First-principles data

r2SCAN predicts that Tm5S7 [C2/m] has a unscreened plasma energy of free electrons of 2.27 eV, a least unscreened plasma energy over polarisations of 0.99 eV, a lowest plasmon of 1.28 eV, a width of clear window above plasmon of 0.16 eV, a sunlight absorbed by an opaque piece of 77 % and a daylight through a 10 nm film of 87 %.

r2SCAN predicts that YScN2 [R-3m] (remark: without LO-TO splitting) has a highest zone-center phonon frequency of 605 cm-1.

HSE06 gives double perovskite Sr2InNbO6 [P21/c] a calculated least direct gap of 5.43 eV and a calculated band gap with spin-orbit coupling of 5.27 eV.

r2SCAN predicts that Sc3Mg3Rh2 [P-62m] has a states at the Fermi level per eV per atom of its element (Sc 3d) of 0.88 and a states at the Fermi level per eV per atom of its element (Rh 4d) of 0.24.

DD-RSH-CAM predicts that Si2BC2P [Cmc21] has a calculated band gap of 2.56 eV.

r²SCAN + spin-orbit coupling gives electrons in the conduction band of GaS [R-3m] a highest power factor over relaxation time (with a coefficient of at least 100 microvolt per K, 300 K) of 18 ×10¹⁰ W/(m K² s).

r2SCAN gives LiCd2InS4 [I-42m] (remark: without LO-TO splitting) a highest zone-center phonon frequency of 351 cm-1.

r2SCAN gives the Hf2Ge (110) surface [I4/mcm] (2 Hf termination above Hf) a work function of 3.44 eV.

r²SCAN+U gives CoPO4 [Pna21] (remark: without LO-TO splitting) a highest zone-center phonon frequency of 1153 cm-1.

r2SCAN gives LaRhO3 [Pnma] a mean phonon frequency (La) of 133 cm-1, a mean phonon frequency (Rh) of 231 cm-1 and a mean phonon frequency (O) of 407 cm-1.

r2SCAN predicts that Ni8B2As [C2/m] has a formation energy of -0.17 eV/atom.

r²SCAN+U predicts that Ba3FeF9 [Pnma] has an electron mass (along b) of 30 m_e.

HSE06 gives P2Se3 [P21/c] a calculated least direct gap of 2.64 eV and a calculated band gap with spin-orbit coupling of 2.47 eV.

HSE06 predicts that Pb2OsF8 [P-1] has a calculated least direct gap of 2.43 eV.

Experiment gives WN (P-6m2) a bulk modulus of 383 GPa. r2SCAN gives delta-WN a bulk modulus of 402 GPa.

HSE06 predicts that CoPdO4 [Imm2] has a calculated band gap of 0.00 eV.